Computed values

RbKPt4 intermetallic (F-43m) / r²SCAN+rVV10 / E_form -0.17 eV atom⁻¹
KAu(BrO3)4 (P1) / r2SCAN meta-GGA / E_form -0.04 eV atom⁻¹
K3CuMo2O8 (potassium copper molybdenum oxide) (C2/c) / r2SCAN meta-GGA / E_form -2.04 eV atom⁻¹
CaGa2 intermetallic (Imma) / r2SCAN meta-GGA / E_form -0.58 eV atom⁻¹ [observed: CaGa2 (P63/mmc): formation enthalpy -116 kJ/mol (at 298 K, by liquid-gallium solution calorimetry)]
Na11O4N (I4/m) / r2SCAN meta-GGA / E_form -0.91 eV atom⁻¹
NbCr2Al intermetallic (P4_2/mmc) / DFT (PBEsol) / E_form 0.03 eV atom⁻¹
Sr2LaTa3O11 (strontium lanthanum tantalum oxide) (Immm) / r2SCAN meta-GGA / E_form -3.37 eV atom⁻¹
CsVWO6 (Cm) / r2SCAN meta-GGA / E_form -2.42 eV atom⁻¹
Rb2Cd2O3 (rubidium cadmium oxide) (C2/m) / r²SCAN+rVV10 / E_form -1.28 eV atom⁻¹
Cr3Os (Pm-3n) / DFT (PBE) / E_form 0.03 eV atom⁻¹
Cs2NaPbF6 (Fm-3m) / r²SCAN+U / E_form -2.74 eV atom⁻¹
BaCa2Br6 (barium calcium bromide) (Pnma) / r²SCAN+rVV10 / E_form -2.37 eV atom⁻¹